Calculated properties

Within GGA-PBEsol, B2PAs (R3m) (+1.2% biaxial strain in the (10-10) plane) is found to have a low-frequency dielectric constant of 10.

Within r²SCAN+U and HSE06, ScWO4 (Cmmm) is found to have a low-frequency dielectric constant of 37.

Within r²SCAN+U, La2ZnNiO6 (lanthanum zinc nickel oxide) (No. 12) is found to have a low-frequency dielectric constant of 26.

Within GGA-PBEsol, LaCO3F (P-62m) (+3.6% shear strain between [0001] and [11-20]) is found to have a low-frequency dielectric constant of 14.

BaCa2Si3O9 (P-1) was studied in r2SCAN meta-GGA, where its low-frequency dielectric constant equals 10.

15R-ZnS (R3m) (-1.5% uniaxial strain along [1-100]) was studied in GGA-PBEsol, where its low-frequency dielectric constant equals 9. Measurements on unstrained ZnS (phase not stated) find a static permittivity of 8 (polycrystal, Irtran 2, at 8.5-12 GHz).

Within r²SCAN+U, with HSE06's ε∞, Fe3Mn3Li4Sb2O16 (No. 1) is found to have a low-frequency dielectric constant of 12.

dicopper oxide (No. 141) was studied in r2SCAN meta-GGA, where its low-frequency dielectric constant equals 20. As measured, Cu2O (cuprite, Pn-3m) has a static permittivity of 7.1.